How well do first-principles methods describe siderite (FeCO3) (R-3c)?

### C12
| source | value | notes |
|---|---|---|
| r2SCANh | 123 GPa | calculated |
| AM05 | 112 GPa | calculated |
| PBE0 | 117 GPa | calculated |
| revTPSS | 111 GPa | calculated |
| r2SCAN0 | 125 GPa | calculated |
| r2SCAN+D4 | 123 GPa | calculated |
| r2SCAN | 119 GPa | calculated |
| B3LYP | 113 GPa | calculated |
| HSE06 | 116 GPa | calculated |
| PBE | 99.3 GPa | calculated |
| LDA | 123 GPa | calculated |
| MS2 | 94 GPa | calculated |
| HSEsol | 125 GPa | calculated |
| PBEsol | 109 GPa | calculated |
| lab | 112 GPa | by Brillouin spectroscopy |

### Poisson's ratio
| source | value | notes |
|---|---|---|
| r2SCANh | 0.335 | calculated |
| r2SCAN+U | 0.335 | calculated |
| LDA | 0.323 | calculated |
| HSEsol | 0.332 | calculated |
| PBE | 0.329 | calculated |
| PBE0 | 0.336 | calculated |
| AM05 | 0.334 | calculated |
| r2SCAN+rVV10 | 0.335 | calculated |
| r2SCAN+D4 | 0.334 | calculated |
| MS2 | 0.221 | calculated |
| HSE06 | 0.336 | calculated |
| r2SCAN | 0.334 | calculated |
| PBEsol | 0.324 | calculated |
| B3LYP | 0.342 | calculated |
| lab | 0.32 | siderite, isotropic polycrystal average |

### Density
| source | value | notes |
|---|---|---|
| r2SCAN | 3.98 g/cm³ | calculated |
| PBE | 3.87 g/cm³ | calculated |
| PBEsol | 4.096 g/cm³ | calculated |
| lab | 3.96 g/cm³ | siderite, specific gravity |
| lab | 3.9 g/cm³ | siderite, specific gravity |